Calculated properties

r²SCAN+rVV10 run on K3MnU2Se6 (C2/m) finished: magnetic moment = 0.00 μB/atom
r2SCAN run on PuOs2Ge2 (I4/mmm, tetragonal) finished: magnetic moment = 1.11 μB/atom
r2SCAN run on TbSb (Fm-3m, cubic) (remark: 4f moments left out) finished: magnetic moment = 0.00 μB/atom
TPSS run on CrPd9Au2 (I4/mmm, tetragonal) (remark: doubtful) finished: magnetic moment = 0.27 μB/atom
r2SCAN run on BaAlGe (P213) finished: magnetic moment = 0.00 μB/atom
r²SCAN+rVV10 run on N2O4 (Im-3, cubic) finished: magnetic moment = 0.00 μB/atom
r2SCAN run on La3Co2B2N3 (I4/mmm, tetragonal) finished: magnetic moment = 0.00 μB/atom
PBEsol run on GdNi2Ge2 (I4/mmm) finished: magnetic moment = 1.43 μB/atom
HSE06 run on Mn2FeIr2CoAlGa (Pmm2, orthorhombic), 1 + 1 superlattice finished: magnetic moment = 1.52 μB/atom
r²SCAN+U run on Mg4Ni3Mn5O16 (P2/m, monoclinic) (remark: the magnetic order is undecided) finished: magnetic moment = 0.32 μB/atom
PBEsol run on (10-10) RuCoCu surface (P-3m1, trigonal), 6.7 Å film finished: magnetic moment = 0.59 μB/atom
r2SCAN run on BiMg2O4 (Fd-3m, cubic) finished: magnetic moment = 0.00 μB/atom
r²SCAN+U run on MgCo5(P2O7)4 (P-1, triclinic) finished: magnetic moment = 0.00 μB/atom
PBEsol run on Ca2Ru3O8 (C2/m, monoclinic) finished: magnetic moment = 0.11 μB/atom
r2SCAN run on Nd2Nb3Si4 (Pnma, orthorhombic) (remark: 4f moments left out) finished: magnetic moment = 0.00 μB/atom
r2SCAN run on MgCdSi2P4 (I-4, tetragonal) finished: magnetic moment = 0.00 μB/atom
r2SCAN run on V4GeC2Sb (P-6m2, hexagonal) finished: magnetic moment = 0.13 μB/atom
r2SCAN run on CaPd3Ti4O12 (Im-3, cubic) finished: magnetic moment = 0.00 μB/atom
BEEF-vdW run on LiMgPdSn-type VFeCoSi finished: magnetic moment = 0.49 μB/atom [measured: VFeCoSi (alloy, Fm-3m): saturation moment per atom 0.525 μB (film, 10 K, saturation magnetisation)]
r2SCAN run on Li6Gd(BO3)3 (P21/c) finished: magnetic moment = 0.00 μB/atom
r2SCAN run on Nb2VPt (P42/mmc, tetragonal), spins alternating (100) planes finished: magnetic moment = 0.00 μB/atom
r²SCAN+rVV10 run on Cu2SeBr3 (C2/m, monoclinic) finished: magnetic moment = 0.09 μB/atom
r2SCAN run on TiCo7 (P-6m2), +1.5% biaxial strain in the (0001) plane, other dimensions held (remark: doubtful) finished: magnetic moment = 1.22 μB/atom
LDA run on ordered MnS0.25Te0.75 (R3m, rhombohedral), on the lattice of Zn4STe3 finished: magnetic moment = 2.28 μB/atom
r²SCAN+rVV10 run on CrFe4Pd (F-43m, cubic) finished: magnetic moment = 2.53 μB/atom
r2SCAN run on PuMn2Si2 (I4/mmm, tetragonal) finished: magnetic moment = 0.00 μB/atom
r2SCAN run on Pt2Si3 (Pnma, orthorhombic) finished: magnetic moment = 0.00 μB/atom
r2SCAN run on Cu2Al6O5(BO3)4 (Cm, monoclinic) finished: magnetic moment = 0.00 μB/atom
HSE06 run on spinel ZnGa2O4 (Fd-3m, cubic) finished: magnetic moment = 0.00 μB/atom
r²SCAN+rVV10 run on LiCaN (Pnma, orthorhombic) finished: magnetic moment = 0.00 μB/atom
HSE06 run on GdS2 (P21/c) finished: magnetic moment = 2.33 μB/atom
r2SCAN run on RbNaAgF6 (C2, monoclinic) finished: magnetic moment = 0.11 μB/atom